DFT results

Calculations on mobile holes (h⁺) in AuIn5S8 [F-43m] with r2SCAN + spin-orbit coupling (remark: The undoped crystal's own electrons and holes change the coefficient by 10 μV/K or more up to 10²⁰ per cm³ at 300 K, up to 10²⁰ at 600 K and up to 10²¹ at 900 K, and the second set's often at heavier doping and lower temperature too. Those values, of which some even have their sign reversed, hang on the gap, and on giving electrons and holes the same relaxation time. r2SCAN usually makes a gap too narrow. HSE06 gives these bands a gap of 0.56 eV) yield a thermoelectric power (TEP) at 600 K with doping of 1e+18 per cubic centimetre of -81 μV K⁻¹, a thermoelectric power (TEP) at 600 K with doping of 1e+19 per cubic centimetre of -68 μV K⁻¹, a thermoelectric power (TEP) at 600 K with doping of 1e+20 per cubic centimetre of 134 μV K⁻¹ and a thermoelectric power (TEP) at 600 K with doping of 1e+21 per cubic centimetre of 183 μV K⁻¹. With r2SCAN+U, we obtain for SrV10O15 [Cmce] a B/G ratio of 2.03, a longitudinal sound velocity of 7.55 km/s, a transverse elastic wave velocity vt of 4.12 km/s, a mean acoustic wave velocity of 4.59 km/s, a Debye temperature (ΘD) of 621 K and a κ_min of 1.8 W/m-K. Calculations on Cu2In2O5 [Pna21] with DFT-r2SCAN yield a V/N of 11.9 Å³ per atom. Measurements on it find a volume of 11.85 Å³/atom (diffraction). With DFT-r2SCAN, we obtain for Pb2Ge3C [Cm] a lowest optical phonon frequency at Γ (imaginary shown as negative) of 43.84 cm-1.